According to r2SCAN, wurtzite boron arsenide (remark: without LO-TO splitting) has a highest phonon wavenumber at q = 0 (without LO–TO splitting) of 707 1/cm. Measurements on BAs (zinc blende, F-43m) find a highest zone-centre phonon of 698 cm⁻¹ (single crystal, 294 K, Raman spectroscopy).
According to PBEsol, NiAgIn4 (space group P4/mmm) (at 3 GPa) (remark: without LO-TO splitting) has a highest phonon wavenumber at q = 0 (without LO–TO splitting) of 205 1/cm.
According to HSE06, NbW3Al4 (space group Pm) (remark: without LO-TO splitting) has a highest phonon wavenumber at q = 0 (without LO–TO splitting) of 355 1/cm.
According to PBEsol, WV2TaC4 (space group Pmm2) (remark: without LO-TO splitting) has a highest phonon wavenumber at q = 0 (without LO–TO splitting) of 710 1/cm.
According to r2SCAN, LiEuP4O12 (space group C2/c) (remark: without LO-TO splitting) has a highest phonon wavenumber at q = 0 (without LO–TO splitting) of 1311 1/cm.
According to PET-OMat-S+D3(BJ) (machine-learned potential), half-Heusler YNiBi (space group F-43m) ((001) in-plane biaxial strain of +2%) (remark: without LO-TO splitting) has a highest phonon wavenumber at q = 0 (without LO–TO splitting) of 182 1/cm.
At the optB88-vdW level, eta-AuSn<sub>4</sub> (space group Ccce) ((001) in-plane biaxial strain of +1.6%) (remark: without LO-TO splitting) shows a highest phonon wavenumber at q = 0 (without LO–TO splitting) of 122 1/cm.
According to PET-OMAD-S (machine-learned potential), Ta<sub>3</sub>VC<sub>2</sub> (space group Pm) (remark: without LO-TO splitting) has a highest phonon wavenumber at q = 0 (without LO–TO splitting) of 717 1/cm.
According to PBEsol, AgCuHgSiSe<sub>4</sub> (space group I-4) (remark: without LO-TO splitting) has a highest phonon wavenumber at q = 0 (without LO–TO splitting) of 391 1/cm.
At the r2SCAN+rVV10 level, BAsO<sub>3</sub> (space group P-1) (remark: without LO-TO splitting) shows a highest phonon wavenumber at q = 0 (without LO–TO splitting) of 1278 1/cm.
According to PET-OMat-S (machine-learned potential), RbLiAg<sub>2</sub>Se<sub>2</sub> (space group C2/m) (remark: without LO-TO splitting) has a highest phonon wavenumber at q = 0 (without LO–TO splitting) of 488 1/cm.
At the PET-OMAD-S (machine-learned potential) level, Tl<sub>3</sub>Bi<sub>3</sub>Te<sub>5</sub>Se (space group Cm) (remark: without LO-TO splitting) shows a highest phonon wavenumber at q = 0 (without LO–TO splitting) of 122 1/cm.